CaSrSi [F-43m] by HSE12s -> V/N 34 Å³ per atom [lab value: CaSrSi (Pnma): volume 30.63 Å³/atom (diffraction)]
C₁₅H₁₃NO [Cc] by r2SCAN+rVV10 -> V/N 9 Å³ per atom
Cr₈Co₆PdPt [P2/m] by DFT-PBEsol -> V/N 12 Å³ per atom
Ti₄PtAg [P4/mmm] by EAM (force field) (remark: doubtful: it relaxed to a cell whose proportions differ from the given one's by over 8%) -> V/N 17 Å³ per atom
In₂GeSe [I-42d] by r2SCAN+rVV10 -> V/N 29 Å³ per atom
Zn₃Se₂Te [P3m1] by sX-LDA -> V/N 24 Å³ per atom
GaAl₃N₃P [Cm], (010) biaxial strain, ε = +3% by DFT-PBEsol -> V/N 13 Å³ per atom
Sn₂GeSi₅ [P3m1], (0001) biaxial strain, ε = +1.6% by PET-OMat-S (machine-learned potential) -> V/N 25 Å³ per atom
SmRh₃ [P6₃/mmc] by DFT-r2SCAN -> V/N 17 Å³ per atom
Hf₃Ta₂Co₂ [C2/m], pressure: 8 GPa by MACE-MPA-0 (machine-learned potential) -> V/N 17 Å³ per atom
TaNiAs [P-62m] by MACE-MPA-0 (machine-learned potential) -> V/N 14 Å³ per atom
CaMgVI₆ [P312], (0001) biaxial strain, ε = +2% by HSE06+D3 -> V/N 38 Å³ per atom
Pb₃SnO₈ [Immm] by DFT-r2SCAN -> V/N 14 Å³ per atom
AgMg₂InS₄ [Cm] by DFT-r2SCAN -> V/N 24 Å³ per atom
RbZnP [P-6m2] by DFT (LDA) -> V/N 24 Å³ per atom
NiVTeS₃ [P3m1] by r2SCAN+rVV10 -> V/N 19 Å³ per atom
Mn₂Pd₅Sn [Pbam] by DFT-r2SCAN -> V/N 16 Å³ per atom
TlEuMo₂O₈ [P4/nnc] by DFT-r2SCAN -> V/N 15 Å³ per atom
hcp Cd [P63/mmc], at 1.5 GPa by PET-OMAD-S (machine-learned potential) -> V/N 20 Å³ per atom [lab value: Cd (P63/mmc) at ambient pressure: volume 21.59 Å³/atom (diffraction)]
chalcopyrite cadmium tin arsenide [I-42d], ε_[110] = +2%, uniaxial by PET-OMAD-S+D3(BJ) (machine-learned potential) -> V/N 27 Å³ per atom
Hf₂Ge [I4/mcm], (110) biaxial strain, ε = +1.6% by r2SCAN+SOC -> V/N 20 Å³ per atom
Ta₂Mo₅ [C2/m] by DFT-r2SCAN -> V/N 16 Å³ per atom
MgY₂Al₇ [P-4m2] by DFT-r2SCAN -> V/N 20 Å³ per atom
Y₆Sb₃AsSe₂ [C2] by DFT-r2SCAN -> V/N 27 Å³ per atom
Zn₃GaN₃ [C2/c] by DFT-r2SCAN -> V/N 12 Å³ per atom
RbLiMgO2 [C2/m] by DFT-PBEsol -> V/N 14 Å³ per atom
NaYNiH₆ [F-43m] by DFT-r2SCAN -> V/N 9 Å³ per atom
HfSiAs [P4/nmm] by DFT-r2SCAN -> V/N 18 Å³ per atom
full-Heusler Rh₂MnPb by DFT-r2SCAN -> V/N 16 Å³ per atom [lab value: volume 15.41 Å³/atom (diffraction)]
ScInN₂ [R-3m], pressure: 15 GPa by PET-OMAD-S (machine-learned potential) -> V/N 11 Å³ per atom
AgSn4 [Ccce] by DFT-HSE06 -> V/N 26 Å³ per atom
CoAsS [Pmn21] by DFT (LDA) -> V/N 14 Å³ per atom [lab value: CoAsS (Pca21): volume 14.49 Å³/atom (diffraction)]